DFT results

r2SCAN meta-GGA predicts that tetragonal BiMg₂Sc [P4/mmm] has a N(EF) of 0.68 per eV per atom. r2SCAN meta-GGA gives monoclinic AlBeMgCuS₄ [Pc] a stabilisation energy of the self-trapped hole relative to the delocalised hole of 0.10 eV and a depth of the in-gap state of the self-trapped hole of 0.31 eV. r2SCAN+U gives triclinic U₃NiO₁₀ [P1̄] (T = 600 K) a size of cubic forces relative to harmonic forces in per cent for classical thermal motion of 21, a four-phonon share of heat-carrying phonon scattering in per cent of 13 and a percentage of lattice thermal conductivity from wave-like tunnelling of 20. r2SCAN meta-GGA predicts that orthorhombic Ir₂TiMg₂ [Cmmm] has a total DOS at the Fermi energy calculated with SOC of 0.31 per eV per atom and an atomisation energy per atom including spin-orbit effects of 4.80 eV per atom. r2SCAN+rVV10 gives monoclinic SnBa₄TeBr₂ [P2/m] a mean atomic volume of 41.5 Å3/atom. HSE06 hybrid DFT gives tetragonal AgK₂Br₇ [I4/mmm] a ΔEf of -0.83 eV per atom. r2SCAN meta-GGA predicts that tetragonal Bi₂O₂Se [I4/mmm] (+1% uniaxial deformation along [100]) has a lowest q = 0 optical phonon frequency ν_opt (minus sign if imaginary) of -25.17 cm-1. r2SCAN+rVV10 predicts that trigonal Bi₂TlTe₃ [P3̄m1] has an a-axis plasma frequency of 4.35 eV, a plasma energy along the b direction of 4.35 eV, a plasma frequency for light polarized along c of 2.72 eV and a max. eigenvalue of the ωp tensor of 4.35 eV. r2SCAN+U gives monoclinic TiMn₃Ca₂Sr₂O₁₂ [Pm] an electron effective mass along b of 0.35 m₀, a me* along c of 0.41 m₀ and a me*[100] of 9.9 m₀. r2SCAN+rVV10 predicts that monoclinic C₁₅H₂₃NO [C2] has a C44 of 4.7 GPa, a C55 of 5.1 GPa, a C66 of 4.7 GPa, a C15 of 0.0 GPa, a C25 of 0.2 GPa and a C35 of -0.7 GPa. r2SCAN meta-GGA predicts that tetragonal ZnAuPd [I4mm] has a real part ε1 of the complex permittivity for 633 nm light of -12 and an ε2 at 633 nm of 8.8. r2SCAN meta-GGA predicts that triclinic Mn₃Sm₂Sb₄S₁₂ [P1̄] has a mean atomic volume of 22.1 Å3/atom. In experiments on Mn3Sm2Sb4S12 (C2/m), the volume is 22.05 Å³/atom (293 K, diffraction).